Calculated properties

[r²SCAN+U] lithium manganese fluoride (Li₂MnF₆) (space group P3̄m1, no. 164): highest mode slope = 4.6 cm-1/GPa, highest mode Gruneisen parameter = 0.36, least Gruneisen parameter of modes from 50 cm-1 = 0.13, bulk modulus = 55 GPa
[DFT (r2SCAN)] niobium cobalt carbide (Nb₄Co₂C) (space group Fd3̄m, no. 227): highest mode slope = 4.0 cm-1/GPa, highest mode Gruneisen parameter = 1.33, least Gruneisen parameter of modes from 50 cm-1 = -0.3, bulk modulus = 216 GPa
[DFT (r2SCAN)] Mg-Ti-Rh-Zn compound MgTiRh₄Zn₂ (space group P4/mmm, no. 123): highest mode slope = 3.3 cm-1/GPa, highest mode Gruneisen parameter = 1.85, least Gruneisen parameter of modes from 50 cm-1 = 1.2, bulk modulus = 182 GPa
[DFT (r2SCAN)] tantalum phosphide (TaP) (space group I4₁md, no. 109): highest mode slope = 2.3 cm-1/GPa, highest mode Gruneisen parameter = 1.19, least Gruneisen parameter of modes from 50 cm-1 = 1.19, bulk modulus = 213 GPa [expt.: bulk modulus = 225 GPa (synchrotron XRD in a diamond anvil cell)]
[r²SCAN+rVV10] silver mercury indium telluride (AgHg₂InTe₄) (space group I4̄2m, no. 121): highest mode slope = 6.0 cm-1/GPa, highest mode Gruneisen parameter = 1.60, least Gruneisen parameter of modes from 50 cm-1 = 1.5, bulk modulus = 44 GPa
[DFT (r2SCAN)] Mg4Nb2O9 (space group P-3c1): highest mode slope = 3.7 cm-1/GPa, highest mode Gruneisen parameter = 0.74, least Gruneisen parameter of modes from 50 cm-1 = 0.47, bulk modulus = 160 GPa
[DFT (r2SCAN)] Y3MnAlS7 (space group P63): highest mode slope = 7.4 cm-1/GPa, highest mode Gruneisen parameter = 0.96, least Gruneisen parameter of modes from 50 cm-1 = -0.2, bulk modulus = 63 GPa
[DFT (r2SCAN)] HoRe2 (space group P63/mmc): highest mode slope = 2.7 cm-1/GPa, highest mode Gruneisen parameter = 2.66, least Gruneisen parameter of modes from 50 cm-1 = 0.0, bulk modulus = 219 GPa
[DFT (r2SCAN)] strontium tantalum oxide (SrTa₄O₁₁) (space group P6₃22, no. 182): highest mode slope = 4.8 cm-1/GPa, highest mode Gruneisen parameter = 0.98, least Gruneisen parameter of modes from 50 cm-1 = -2.0, bulk modulus = 185 GPa
[DFT (r2SCAN)] Heusler ScPd2Sn (space group Fm-3m): highest mode slope = 3.2 cm-1/GPa, highest mode Gruneisen parameter = 2.15, least Gruneisen parameter of modes from 50 cm-1 = 2.15, bulk modulus = 137 GPa
[DFT (r2SCAN)] bismuth copper sulfide (BiCu₃S₄) (space group I4̄2m, no. 121): highest mode slope = 6.9 cm-1/GPa, highest mode Gruneisen parameter = 1.74, least Gruneisen parameter of modes from 50 cm-1 = -1.4, bulk modulus = 75 GPa
[DFT (r2SCAN)] Zr-Ni-Sn compound ZrNi₄Sn (space group F4̄3m, no. 216): highest mode slope = 4.2 cm-1/GPa, highest mode Gruneisen parameter = 2.19, least Gruneisen parameter of modes from 50 cm-1 = 1.5, bulk modulus = 180 GPa
[DFT (r2SCAN)] scheelite-type BaWO4 (space group I41/a): highest mode slope = 3.4 cm-1/GPa, highest mode Gruneisen parameter = 0.23, least Gruneisen parameter of modes from 50 cm-1 = -0.33, bulk modulus = 63 GPa [expt.: bulk modulus = 57 GPa (scheelite, powder x-ray diffraction under pressure)]
[DFT (r2SCAN)] LaAsS (space group Pnma): highest mode slope = 3.2 cm-1/GPa, highest mode Gruneisen parameter = 0.93, least Gruneisen parameter of modes from 50 cm-1 = 0.14, bulk modulus = 76 GPa
[DFT (r2SCAN)] Ba₆SrZrB₆O₁₈ (space group R3̄, no. 148): highest mode slope = 3.2 cm-1/GPa, highest mode Gruneisen parameter = 0.17, least Gruneisen parameter of modes from 50 cm-1 = -0.08, bulk modulus = 68 GPa
[r²SCAN+rVV10] magnesium ruthenium oxide (MgRu₂O₈) (space group P1, no. 1): highest mode slope = -1.8 cm-1/GPa, highest mode Gruneisen parameter = -0.02, least Gruneisen parameter of modes from 50 cm-1 = -0.38, bulk modulus = 12 GPa